First-principles data

Formula; Space group; lab value; Theory; Result
GeS (germanium monosulfide); Imm2; GeS (orthorhombic layered, Pnma): hole mass = 2.44 m_e (along c, 77 K, ARPES), hole mass = 1.59 m_e (along b, 77 K, ARPES); r²SCAN+rVV10; "hole effective mass along the c axis 0.40 m₀; hole mass along the b-axis 0.54 m₀; a-axis hole mass mh,a 1.3 m₀"
CsK2ZnH5; I4/mcm; -; DFT (r2SCAN); "effective hole mass parallel to the ab plane 2.7 m₀; hole effective mass along the c axis 0.51 m₀"
SrMnHfN3; P21/m; -; DFT (r2SCAN); "hole mass along the b-axis 0.37 m₀; mh* along [101] 1.3 m₀; effective mass of holes at an angle of 7° to [10−1] 26 m₀"
Cs3La3ZrSe8; R-3m; -; r²SCAN+rVV10; "effective hole mass parallel to the ab plane 0.80 m₀; hole effective mass along the c axis 9.1 m₀"
Cs4PdGe2O7; P-1; -; DFT (r2SCAN); mh* along [111] 6.5 m₀
C6H8N2O6; P-1; -; r²SCAN+rVV10; "hole effective mass at 22° from the normal to the ac plane 16 m₀; effective mass of holes at an angle of 19° to [1−11] 23 m₀"
CaBiO3; R3; -; DFT (r2SCAN); "effective hole mass parallel to the ab plane 10 m₀; hole effective mass along the c axis 3.9 m₀"
high-temperature trithallium lead pentabromide; -; -; r²SCAN+rVV10; "effective hole mass parallel to the ab plane 3.3 m₀; hole effective mass along the c axis 1.2 m₀"